| Crystal | Space group | Theory | Result | lab value |
|---|---|---|---|---|
| orthorhombic Y2NiRuAl | Imm2 | DFT (r2SCAN) | yttrium electric field gradient (Vzz) -6.39 ×10²¹ V/m²; asymmetry parameter η of the Y EFG tensor 0.71; nickel electric field gradient (Vzz) -6.26 ×10²¹ V/m²; asymmetry parameter η of the Ni EFG tensor 0.76; unsigned quadrupole coupling constant (QCC) of Ni 24.5 MHz; position of the highest-frequency peak in the nickel NQR spectrum 13.4 MHz | - |
| orthorhombic Ag2NiF5 | Pbam | r2SCAN+U | silver electric field gradient (Vzz) -11.6 ×10²¹ V/m²; asymmetry parameter η of the Ag EFG tensor 0.20; nickel electric field gradient (Vzz) 0.66 ×10²¹ V/m²; asymmetry parameter η of the Ni EFG tensor 0.80; unsigned quadrupole coupling constant (QCC) of Ni 2.59 MHz; position of the highest-frequency peak in the nickel NQR spectrum 1.43 MHz | - |
| trigonal NaGaHfBr6 | P-31c | r2SCAN+rVV10 | sodium electric field gradient (Vzz) 0.161 ×10²¹ V/m²; asymmetry parameter η of the Na EFG tensor 0.00; unsigned quadrupole coupling constant (QCC) of Na 0.405 MHz; position of the highest-frequency peak in the sodium NQR spectrum 0.202 MHz; gallium electric field gradient (Vzz) 0.169 ×10²¹ V/m²; asymmetry parameter η of the Ga EFG tensor 0.00 | - |
| rhombohedral AgIn2SbO6 | R3 | DFT (r2SCAN) | silver electric field gradient (Vzz) 13.2 ×10²¹ V/m²; asymmetry parameter η of the Ag EFG tensor 0.00; antimony electric field gradient (Vzz) 1.65 ×10²¹ V/m²; asymmetry parameter η of the Sb EFG tensor 0.00; unsigned quadrupole coupling constant (QCC) of Sb 21.6 MHz; position of the highest-frequency peak in the antimony NQR spectrum 6.48 MHz | - |
| Ba2Hf3S8 | C2/m | r2SCAN+rVV10 | barium electric field gradient (Vzz) -11.5 ×10²¹ V/m²; asymmetry parameter η of the Ba EFG tensor 0.15; unsigned quadrupole coupling constant (QCC) of Ba 65.8 MHz; position of the highest-frequency peak in the barium NQR spectrum 33.0 MHz | - |
| monoclinic C16H10ClN3O2Zn | P2_1/m | r2SCAN+rVV10 | zinc electric field gradient (Vzz) -3.10 ×10²¹ V/m²; asymmetry parameter η of the Zn EFG tensor 0.82; unsigned quadrupole coupling constant (QCC) of Zn 9.15 MHz; position of the highest-frequency peak in the zinc NQR spectrum 2.49 MHz; oxygen electric field gradient (Vzz) -10.5 ×10²¹ V/m²; asymmetry parameter η of the O EFG tensor 0.72 | - |
| orthorhombic MoNiSi | Pnma | DFT (r2SCAN) | molybdenum electric field gradient (Vzz) 4.83 ×10²¹ V/m²; asymmetry parameter η of the Mo EFG tensor 0.30; unsigned quadrupole coupling constant (QCC) of Mo 2.57 MHz; position of the highest-frequency peak in the molybdenum NQR spectrum 0.757 MHz; nickel electric field gradient (Vzz) 0.93 ×10²¹ V/m²; asymmetry parameter η of the Ni EFG tensor 0.93 | - |
| trigonal YGaIrO6 | P-31c | DFT (r2SCAN) | yttrium electric field gradient (Vzz) -3.06 ×10²¹ V/m²; asymmetry parameter η of the Y EFG tensor 0.13; gallium electric field gradient (Vzz) 1.55 ×10²¹ V/m²; asymmetry parameter η of the Ga EFG tensor 0.07; unsigned quadrupole coupling constant (QCC) of Ga 6.40 MHz; position of the highest-frequency peak in the gallium NQR spectrum 3.20 MHz | - |
| tetragonal Hf2Ru5ZnB2 | P4/mbm | DFT (r2SCAN) | hafnium electric field gradient (Vzz) -9.09 ×10²¹ V/m²; asymmetry parameter η of the Hf EFG tensor 0.68; unsigned quadrupole coupling constant (QCC) of Hf 741 MHz; position of the highest-frequency peak in the hafnium NQR spectrum 151 MHz; zinc electric field gradient (Vzz) 1.09 ×10²¹ V/m²; asymmetry parameter η of the Zn EFG tensor 0.00 | - |
| tetragonal RhPdZnAl | P4mm | DFT (r2SCAN) | zinc electric field gradient (Vzz) 0.35 ×10²¹ V/m²; asymmetry parameter η of the Zn EFG tensor 0.00; unsigned quadrupole coupling constant (QCC) of Zn 1.02 MHz; position of the highest-frequency peak in the zinc NQR spectrum 0.307 MHz; aluminum electric field gradient (Vzz) 0.31 ×10²¹ V/m²; asymmetry parameter η of the Al EFG tensor 0.00 | - |
| orthorhombic Fe2Ni | Immm | DFT (r2SCAN) | iron electric field gradient (Vzz) 0.30 ×10²¹ V/m²; asymmetry parameter η of the Fe EFG tensor 0.10; nickel electric field gradient (Vzz) -4.40 ×10²¹ V/m²; asymmetry parameter η of the Ni EFG tensor 0.79; unsigned quadrupole coupling constant (QCC) of Ni 17.2 MHz; position of the highest-frequency peak in the nickel NQR spectrum 9.47 MHz | - |
| tetragonal SrRhCuSb2 | P4/nmm | DFT (r2SCAN) | strontium electric field gradient (Vzz) 2.60 ×10²¹ V/m²; asymmetry parameter η of the Sr EFG tensor 0.00; unsigned quadrupole coupling constant (QCC) of Sr 19.2 MHz; position of the highest-frequency peak in the strontium NQR spectrum 3.20 MHz; rhodium electric field gradient (Vzz) -5.67 ×10²¹ V/m²; asymmetry parameter η of the Rh EFG tensor 0.00 | - |
| rhombohedral CaScMg2Pd4 | R-3m | DFT (r2SCAN) | calcium electric field gradient (Vzz) -0.79 ×10²¹ V/m²; asymmetry parameter η of the Ca EFG tensor 0.00; unsigned quadrupole coupling constant (QCC) of Ca 0.776 MHz; position of the highest-frequency peak in the calcium NQR spectrum 0.166 MHz; scandium electric field gradient (Vzz) -0.59 ×10²¹ V/m²; asymmetry parameter η of the Sc EFG tensor 0.00 | - |
| monoclinic C14H18Ag2Br4N2 | P2_1/c | r2SCAN+rVV10 | silver electric field gradient (Vzz) -2.62 ×10²¹ V/m²; asymmetry parameter η of the Ag EFG tensor 0.34; nitrogen electric field gradient (Vzz) -1.66 ×10²¹ V/m²; asymmetry parameter η of the N EFG tensor 0.20; unsigned quadrupole coupling constant (QCC) of N 0.821 MHz; position of the highest-frequency peak in the nitrogen NQR spectrum 0.657 MHz | - |
| tetragonal La5ScMg4 | P4/mmm | DFT (r2SCAN) | scandium electric field gradient (Vzz) 1.64 ×10²¹ V/m²; asymmetry parameter η of the Sc EFG tensor 0.00; unsigned quadrupole coupling constant (QCC) of Sc 8.70 MHz; position of the highest-frequency peak in the scandium NQR spectrum 1.86 MHz | - |
| tetragonal La5Bi4Sb | I4/m | r2SCAN+rVV10 | bismuth electric field gradient (Vzz) 0.82 ×10²¹ V/m²; asymmetry parameter η of the Bi EFG tensor 0.08; unsigned quadrupole coupling constant (QCC) of Bi 8.39 MHz; position of the highest-frequency peak in the bismuth NQR spectrum 1.40 MHz; antimony electric field gradient (Vzz) 0.80 ×10²¹ V/m²; asymmetry parameter η of the Sb EFG tensor 0.00 | - |
| orthorhombic NaNbO3 | Pmn2_1 | DFT (r2SCAN) | niobium electric field gradient (Vzz) -2.47 ×10²¹ V/m²; asymmetry parameter η of the Nb EFG tensor 0.80; unsigned quadrupole coupling constant (QCC) of Nb 19.1 MHz; position of the highest-frequency peak in the niobium NQR spectrum 3.01 MHz | NaNbO3 (Pmc21): field gradient asymmetry = 0.7 (for Nb, give or take 0.1, by nuclear magnetic resonance), quadrupole coupling = 20.3 MHz (for Nb, for ⁹³Nb, by nuclear magnetic resonance) |
| monoclinic CsNbS6 | Cc | r2SCAN+rVV10 | cesium electric field gradient (Vzz) 7.70 ×10²¹ V/m²; asymmetry parameter η of the Cs EFG tensor 0.45; unsigned quadrupole coupling constant (QCC) of Cs 0.639 MHz; position of the highest-frequency peak in the cesium NQR spectrum 0.134 MHz; niobium electric field gradient (Vzz) 4.30 ×10²¹ V/m²; asymmetry parameter η of the Nb EFG tensor 0.46 | - |
| orthorhombic BaAu2SnSe4 | I222 | r2SCAN+rVV10 | selenium electric field gradient (Vzz) -27.2 ×10²¹ V/m²; asymmetry parameter η of the Se EFG tensor 0.77 | - |
| orthorhombic CsLaCdS3 | Cmcm | r2SCAN+rVV10 | cesium electric field gradient (Vzz) 3.58 ×10²¹ V/m²; asymmetry parameter η of the Cs EFG tensor 0.33; unsigned quadrupole coupling constant (QCC) of Cs 0.297 MHz; position of the highest-frequency peak in the cesium NQR spectrum 0.063 MHz; lanthanum electric field gradient (Vzz) -6.12 ×10²¹ V/m²; asymmetry parameter η of the La EFG tensor 0.78 | - |
| tetragonal CsTlRuO4 | I-4 | r2SCAN+rVV10 | cesium electric field gradient (Vzz) 8.61 ×10²¹ V/m²; asymmetry parameter η of the Cs EFG tensor 0.00; unsigned quadrupole coupling constant (QCC) of Cs 0.714 MHz; position of the highest-frequency peak in the cesium NQR spectrum 0.153 MHz; thallium electric field gradient (Vzz) 8.89 ×10²¹ V/m²; asymmetry parameter η of the Tl EFG tensor 0.00 | - |
| tetragonal Sc3AgZn2 | P4/mmm | DFT (r2SCAN) | silver electric field gradient (Vzz) -1.55 ×10²¹ V/m²; asymmetry parameter η of the Ag EFG tensor 0.00; zinc electric field gradient (Vzz) 0.11 ×10²¹ V/m²; asymmetry parameter η of the Zn EFG tensor 0.00; unsigned quadrupole coupling constant (QCC) of Zn 0.320 MHz; position of the highest-frequency peak in the zinc NQR spectrum 0.096 MHz | - |
| orthorhombic CsLiPuTe3 | Cmcm | r2SCAN+rVV10 | cesium electric field gradient (Vzz) 3.62 ×10²¹ V/m²; asymmetry parameter η of the Cs EFG tensor 0.04; unsigned quadrupole coupling constant (QCC) of Cs 0.300 MHz; position of the highest-frequency peak in the cesium NQR spectrum 0.064 MHz; lithium electric field gradient (Vzz) -0.045 ×10²¹ V/m²; asymmetry parameter η of the Li EFG tensor 0.79 | - |
| trigonal RbTlPuF6 | P-31c | r2SCAN+U | fluorine electric field gradient (Vzz) 3.92 ×10²¹ V/m²; asymmetry parameter η of the F EFG tensor 0.21 | - |